ordered TaW2.5Mo2.5 (C2/m, No. 12) | DFT (r2SCAN) | atomic volume 16.1 Å³/atom
tritungsten carbide (R-3c, No. 167) | DFT (r2SCAN) | atomic volume 13.4 Å³/atom
ZnCdSn3O8 (Cm, No. 8), +1% uniaxial strain along [010] | PBEsol+D3(BJ) | atomic volume 13.1 Å³/atom
ordered MgSe0.5S0.5 (P-4m2, No. 115), 1 + 1 superlattice | DFT (r2SCAN) | atomic volume 24.3 Å³/atom
NbF4 (I4/mmm) | DFT (LDA) | atomic volume 12.1 Å³/atom
SrAuP (P63/mmc, No. 194) | CAM-B3LYP | atomic volume 23.3 Å³/atom
ε-dititanium nitride (P42/mnm, No. 136) | DFT (PBEsol) | atomic volume 12.0 Å³/atom; vs observed: volume = 12.37 Å³/atom (diffraction)
C6H5BrN2 (P-1) | HSE06+D3 | atomic volume 12.5 Å³/atom